Compound & Space group & System & Theory & Remark & Result & lab value \\
\hline
tetragonal TaNbP$_2$ & P4/mmm & - & r2SCAN+SOC & - & DOS within ~0.2 eV of E$_F$ 0.676 states/eV per atom & - \\
tetragonal CaTiO$_2$I$_2$ & P4mm & at p = 2 GPa & DFT (LDA) & - & DOS within ~0.2 eV of E$_F$ 0.135 states/eV per atom & - \\
MnP-type NiSi & Pnma & - & revPBE & - & DOS within ~0.2 eV of E$_F$ 0.247 states/eV per atom & - \\
rhombohedral Ca$_2$N & R$\bar{3}$m & biaxially strained by +1.5% in the (0001) plane & DFT-PBEsol & - & DOS within ~0.2 eV of E$_F$ 0.313 states/eV per atom; Fermi-surface average of v$_F$ 4.459 10⁵ m/s; ħω_p (directional average) 2.639 eV; unscreened plasma energy in the basal plane 3.165 eV; Drude plasma energy ħω_p along the c axis 0.929 eV; product of resistivity and electron mean free path, averaged over directions 31.86 10⁻¹⁶ Ω m² & unstrained Ca2N (R-3m): plasma energy 2.78 eV (Drude-Lorentz fit to reflectivity) \\
TiNi2Sn & Fm-3m & at 6 GPa & DFT (LDA) & - & DOS within ~0.2 eV of E$_F$ 0.604 states/eV per atom; Fermi-surface average of v$_F$ 3.260 10⁵ m/s & - \\
tetragonal TaNbN$_2$ & P4/mmm & keeping the TaNbC$_2$ lattice & DFT-r2SCAN & - & DOS within ~0.2 eV of E$_F$ 0.484 states/eV per atom; ħω_p (directional average) 9.808 eV; unscreened plasma energy in the basal plane 9.976 eV; Drude plasma energy ħω_p along the c axis 9.463 eV; product of resistivity and electron mean free path, averaged over directions 5.010 10⁻¹⁶ Ω m²; (ρλ)_ab 4.858 10⁻¹⁶ Ω m² & - \\
trigonal VZr$_2$N$_3$ & P$\bar{3}$m1 & - & WC & doubtful & DOS within ~0.2 eV of E$_F$ 0.493 states/eV per atom & - \\
tetragonal Mn$_6$ZnGeC$_2$ & P4/mmm & under uniaxial strain of +1.5% in the [001] direction & DFT-PBE & - & DOS within ~0.2 eV of E$_F$ 0.735 states/eV per atom; near-E$_F$ spin polarization -39.36 %; largest on-site spin moment 1.667 μB & - \\
tetragonal TiMoC & I$\bar{4}$m2 & - & PW91 & - & DOS within ~0.2 eV of E$_F$ 0.598 states/eV per atom & - \\
rhombohedral TiCrC$_2$ & R$\bar{3}$m & - & MS2 & - & DOS within ~0.2 eV of E$_F$ 0.462 states/eV per atom; Fermi-surface average of v$_F$ 3.092 10⁵ m/s & - \\
cubic AlPt & Pm$\bar{3}$m & keeping the ScPt lattice & DFT-r2SCAN & - & DOS within ~0.2 eV of E$_F$ 0.345 states/eV per atom; ħω_p (directional average) 7.553 eV; product of resistivity and electron mean free path, averaged over directions 9.119 10⁻¹⁶ Ω m² & - \\
NaCl-type ZrB & Fm$\bar{3}$m & keeping the ZrC lattice & DFT (LDA) & - & DOS within ~0.2 eV of E$_F$ 0.511 states/eV per atom; Fermi-surface average of v$_F$ 6.935 10⁵ m/s & - \\
rhombohedral Al$_2$PAs & R$\bar{3}$m & - & DFT-PBEsol & - & DOS within ~0.2 eV of E$_F$ 0.312 states/eV per atom; Fermi-surface average of v$_F$ 7.204 10⁵ m/s; Hill shear modulus 49.07 GPa; Young's modulus (Voigt–Reuss–Hill average) 126.2 GPa; elastic constant C$_{11}$ 161.3 GPa; elastic constant C$_{12}$ 63.83 GPa & - \\
tetragonal ZrGeSb & P4/nmm & - & PBE+SOC & - & DOS within ~0.2 eV of E$_F$ 0.339 states/eV per atom & - \\
W & - & slab model of the (111) surface, approximately 7 Å thick & DFT-PBEsol & - & DOS within ~0.2 eV of E$_F$ 0.917 states/eV per atom & - \\
LuAl3 & Pm-3m & on the lattice of ScAl3 & DFT-r2SCAN & - & DOS within ~0.2 eV of E$_F$ 0.270 states/eV per atom; Fermi-surface average of v$_F$ 8.830 10⁵ m/s & - \\
CaZnGeSb2 & P-6m2 & on the lattice of CaZnGeAs2 & LAK & - & DOS within ~0.2 eV of E$_F$ 0.321 states/eV per atom & - \\
cubic LiGaGe & F$\bar{4}$3m & - & vdW-DF-cx & - & DOS within ~0.2 eV of E$_F$ 0.028 states/eV per atom & - \\
tetragonal AgAl$_3$ & P4/mmm & - & DFT (LDA) & - & DOS within ~0.2 eV of E$_F$ 0.335 states/eV per atom & - \\
silver subfluoride (Ag2F) & P-3m1 & -1% uniaxial strain along [1-100] & DFT-r2SCAN & - & DOS within ~0.2 eV of E$_F$ 0.111 states/eV per atom; ħω_p (directional average) 4.792 eV; product of resistivity and electron mean free path, averaged over directions 23.41 10⁻¹⁶ Ω m²; strain energy per atom 0.261 meV/atom; uniaxial normal stress (compression negative) -0.581 GPa & - \\
CdZn2Sb2 & P-3m1 & - & DFT-r2SCAN & - & DOS within ~0.2 eV of E$_F$ 0.230 states/eV per atom & - \\
B2 MgPd & - & biaxially strained by +1% in the (001) plane & DFT-PBEsol & - & DOS within ~0.2 eV of E$_F$ 0.368 states/eV per atom; ħω_p (directional average) 7.369 eV; unscreened plasma energy in the basal plane 7.988 eV; Drude plasma energy ħω_p along the c axis 5.942 eV; product of resistivity and electron mean free path, averaged over directions 9.332 10⁻¹⁶ Ω m²; (ρλ)_ab 7.941 10⁻¹⁶ Ω m² & - \\
tetragonal TiCu$_2$Al & P4mm & - & DFT-PBE & - & DOS within ~0.2 eV of E$_F$ 0.611 states/eV per atom; Fermi-surface average of v$_F$ 3.642 10⁵ m/s & - \\
cubic VO & Pm$\bar{3}$m & - & DFT-PBEsol & - & DOS within ~0.2 eV of E$_F$ 0.597 states/eV per atom; Hill shear modulus 163.1 GPa; Young's modulus (Voigt–Reuss–Hill average) 410.6 GPa; elastic constant C$_{11}$ 622.2 GPa; elastic constant C$_{12}$ 113.9 GPa; elastic constant C$_{44}$ 120.3 GPa & - \\
TaSe$_2$ & - & free-standing 2D crystal, untwisted bilayer, Se facing a hollow of the other layer & DFT (LDA) & - & DOS within ~0.2 eV of E$_F$ 0.801 states/eV per atom & - \\
WSiN2 & P3m1 & - & DFT-PBE & - & DOS within ~0.2 eV of E$_F$ 0.088 states/eV per atom & - \\
Ru & - & (0001) film, about 13 Å thick, with Pd for the outermost Ru & LDA (VWN) & - & DOS within ~0.2 eV of E$_F$ 1.037 states/eV per atom & - \\
AlB2-type ScB2 & P6/mmm & - & DFT-r2SCAN & - & DOS within ~0.2 eV of E$_F$ 0.281 states/eV per atom; Fermi-surface average of v$_F$ 6.304 10⁵ m/s; ħω_p (directional average) 5.587 eV; unscreened plasma energy in the basal plane 5.715 eV; Drude plasma energy ħω_p along the c axis 5.320 eV; product of resistivity and electron mean free path, averaged over directions 10.56 10⁻¹⁶ Ω m² & - \\
hexagonal CaScSiH & P$\bar{6}$m2 & - & DFT-r2SCAN & - & DOS within ~0.2 eV of E$_F$ 0.078 states/eV per atom & - \\
Cr3Si-type Nb$_3$Sb & - & - & DFT-PBE & doubtful & DOS within ~0.2 eV of E$_F$ 0.498 states/eV per atom & - \\
cubic Pt$_7$Cu & Fm$\bar{3}$m & - & DFT (LDA) & - & DOS within ~0.2 eV of E$_F$ 1.163 states/eV per atom & - \\
C54 TiSi$_2$ & - & biaxially strained by +1% in the (001) plane & BLYP & - & DOS within ~0.2 eV of E$_F$ 0.387 states/eV per atom; strain energy per atom 2.149 meV/atom; avg. in-plane stress (+ = tension) 2.288 GPa & - \\